Computed values

monoclinic LaCu₃Si₂ (#12) was studied in DFT-r2SCAN, where its formation energy from the elements equals -0.5 eV/atom.
Within r²SCAN + SOC, conduction-band electrons in triclinic Ag₂CuAsO₄ (#1) (remark: The undoped crystal's own electrons and holes change the coefficient by 10 μV/K or more up to 10¹⁸ per cm³ at 300 K, up to 10¹⁹ at 600 K and up to 10²⁰ at 900 K, and the second set's often at heavier doping and lower temperature too. Those values hang on the gap, and on giving electrons and holes the same relaxation time. r2SCAN usually makes a gap too narrow. HSE06 gives these bands a gap of 1.07 eV) is found to have a thermoelectric power (TEP) at room temperature with doping of 1e+18 per cubic centimetre of -497 μV K⁻¹, a thermoelectric power (TEP) at room temperature with doping of 1e+19 per cubic centimetre of -331 μV K⁻¹, a thermoelectric power (TEP) at room temperature with doping of 1e+20 per cubic centimetre of -142 μV K⁻¹ and a thermoelectric power (TEP) at room temperature with doping of 1e+21 per cubic centimetre of -26 μV K⁻¹.
Within DFT-r2SCAN, SrZn2As2 (I4/mmm) is found to have an E_hull of 78 meV per atom, a cohesive energy of 2.83 eV/atom and a mass per unit volume of 5.62 g cm⁻³.
In the lab, unstrained CuAlS2 (I-42d) shows a volume of 18.38 Å³/atom (diffraction). Within PBEsol+D3(BJ)+U, chalcopyrite copper aluminum sulfide (#122) (uniaxially strained by +3% along [001]) is found to have an atomic volume of 18 Å^3/atom.
Within DFT-r2SCAN, Ta3V7Si6 (P-62m) is found to have an atomic volume of 14 Å^3/atom.
Within DFT-HSE06, Ni on Ti's site in Ca3Ti2O7 (Cmc21) is found to have an ε(2+/0) − Ev of 0.74 eV, an Ec − ε(2+/0) of 3.32 eV, an ε(0/-) − Ev of 1.42 eV, an Ec − ε(0/-) of 2.64 eV, an ε(-/2-) − Ev of 1.73 eV and an Ec − ε(-/2-) of 2.33 eV.
Within r²SCAN+U+rVV10, trigonal RbNiRhBr₆ (#149) is found to have an average Bader charge of Rb of 0.87 e, an average Bader charge of Ni of 1.02 e, an average Bader charge of Rh of 0.74 e and an average Bader charge of Br of -0.44 e.
tetragonal La₂Cu₄ZnSi₃ (#115) was studied in DFT-r2SCAN, where its magnitude of the Zn quadrupole coupling constant equals 5.07 MHz and its highest pure quadrupole resonance frequency of zinc equals 1.52 MHz.
Within DFT-HSE06, monoclinic KNaGa₂Te₄ (#15) is found to have a calculated bandgap energy of 2.1 eV.
Within DFT-r2SCAN, a Magnéli phase V₅O₉(001) slab (outermost layer O, subsurface V₂O and O) is found to have a change in distance of the outermost O atoms from the slab midplane on relaxation of 0.43 Å.
A neutral Hf vacancy (6-fold site) in Hf4C3Ge (P63/mmc) (48-atom cell) was studied in DFT-r2SCAN, where its density of states N(E) averaged over approximately EF ± 0.4 eV equals 0.194 states/eV per atom.
Within DFT-r2SCAN, orthorhombic CaMnHf₂N₄ (#63) is found to have a DOS at EF with SOC of 0.05 per eV per atom and a cohesive energy per atom with spin-orbit coupling (SOC) of 6.06 eV/atom.